PBEsol run on RuRhAl2(110) slab [Fm-3m], thickness t = 10.5 Å finished: work function = 4.81 eV
r²SCAN run on KLiCrO4 [Pna21] finished: mean Bader basin volume (K) = 19.9 Å³, mean Bader basin volume (Li) = 3.1 Å³, mean Bader basin volume (Cr) = 7.2 Å³, mean Bader basin volume (O) = 18.2 Å³
rVV10 run on ZrSiS [P4/nmm] (remark: without LO-TO splitting) finished: highest zone-center phonon frequency = 334 cm-1; vs experimental value: highest zone-centre phonon 347 cm⁻¹ (tetragonal PbFCl-type, single crystal, 300 K, Raman spectroscopy)
r²SCAN run on α-Al4SiC4, uniaxially strained by +1% along [0001] finished: energy relative to the unstrained cell = 1.339 meV/atom, uniaxial stress, positive in tension = 3.854 GPa
r²SCAN run on LaCrAl11 [C2/m] (remark: metallic, and in good metals electrons carry most of the heat) finished: bulk over shear modulus = 1.74, longitudinal sound speed = 6.41 km/s, transverse sound speed = 3.66 km/s, mean sound speed = 4.07 km/s, Debye temperature = 468 K, minimum lattice thermal conductivity = 1.1 W/(m K)
revTPSS run on TiOCl [Pmmn] (remark: it relaxed far from the starting structure) finished: net magnetic moment = 0.00 μB/atom
r2SCAN+U run on Cu2RhO2(SeO4) [C2/c] finished: formation energy = -0.77 eV/atom
r2SCAN+U run on CaCo2O4 [Pnma] finished: calculated least direct gap = 2.16 eV
r²SCAN run on SrCa4Zn5 [P4/mmm] finished: shear modulus = 23.9 GPa, Young's modulus = 58.3 GPa, Poisson ratio = 0.22, density = 3.77 g/cm³, hydrostatic bulk modulus = 34.7 GPa, universal anisotropy index = 0.46
r2SCAN+U+rVV10 run on C6H20CuNiO16 [P-1] finished: bulk over shear modulus = 2.26, longitudinal sound speed = 4.60 km/s, transverse sound speed = 2.42 km/s, mean sound speed = 2.71 km/s, Debye temperature = 401 K, minimum lattice thermal conductivity = 1.3 W/(m K)
r²SCAN run on Ce2PaO6 [Immm] finished: site moments (Ce) = 0.50 μB
r2SCAN+rVV10 run on TlMgSbCl6 [P312] finished: nearest neighbours (Mg–Cl) = 2.51 Å, nearest neighbours (Sb–Cl) = 2.66 Å, nearest neighbours (Tl–Cl) = 3.15 Å
r2SCAN+rVV10 run on Hg2CdS3(010) slab [Cc], terminated by HgCdS2 over HgCdS2, from the bulk band edges finished: surface ionization energy = 6.00 eV
r²SCAN run on LiAs [P21/c] finished: mean electron effective mass = 0.57 m_e
r2SCAN+U+rVV10 shifted to the HSE06 gap run on TlRhVCl6 [P312] finished: refractive index at long wavelengths = 2.09, electronic permittivity = 4.39, refractive index at 589 nm = 1.97, birefringence at long wavelengths = 0.047, birefringence at 589 nm = 0.265, onset of direct absorption at 1 per μm = 1.85 eV
r²SCAN run on Y5PdAu4 [P4/mmm] finished: reflectance (450 nm) = 31 %, reflectance (550 nm) = 32 %, reflectance (633 nm) = 57 %, reflectance (650 nm) = 61 %
r²SCAN run on Ir2CuSn4 [R-3m] finished: unscreened plasma energy of free electrons = 5.57 eV, least unscreened plasma energy over polarisations = 3.86 eV, lowest plasmon = 15.58 eV, plasmonic quality −ε1/ε2 at 633 nm = 0.05, sunlight absorbed by an opaque piece = 40 %, daylight through a 10 nm film = 27 %
r2SCAN+rVV10 run on C11H17ClO2 [P-1] finished: mean Bader basin volume (C) = 8.0 Å³, mean Bader basin volume (H) = 6.2 Å³, mean Bader basin volume (O) = 15.9 Å³, mean Bader basin volume (Cl) = 31.8 Å³
r2SCAN+rVV10 shifted to the HSE06 gap run on Na2Ag2ThTe4 [C2/m] finished: refractive index at 589 nm (at 45° from a) = 3.24, refractive index at 589 nm (along b) = 3.52, refractive index at 589 nm (at 20° from c) = 3.71
r²SCAN run on YSeS [Immm] (remark: has imaginary modes) finished: electronic permittivity = 7.09, refractive index = 2.66, birefringence = 0.337, reflectance below the gap = 0.206, electronic polarisability = 11.5 Å³ per formula unit, highest polar longitudinal frequency = 319 cm-1
r2SCAN+rVV10 run on AsSe2 [C2], at 300 K finished: lattice thermal conductivity within one 100 nm grain (a) = 1.2 W/(m K), lattice thermal conductivity within one 100 nm grain (b) = 1.1 W/(m K), lattice thermal conductivity within one 100 nm grain (c) = 0.54 W/(m K)
r²SCAN run on Ti2P(11-20) slab [P-62m], terminated by Ti over 3 P finished: work function = 3.90 eV
r²SCAN run on Zn4SeS2Te [I-4], (100)-plane biaxial strain: +2% finished: lowest optical phonon at the zone centre (negative if imaginary) = 74.48 cm⁻¹, mean electronic relative permittivity = 6.369, long-wavelength refractive index (mean over directions) = 2.524
r²SCAN run on TaCrGa [Imma] finished: formation energy = -0.16 eV/atom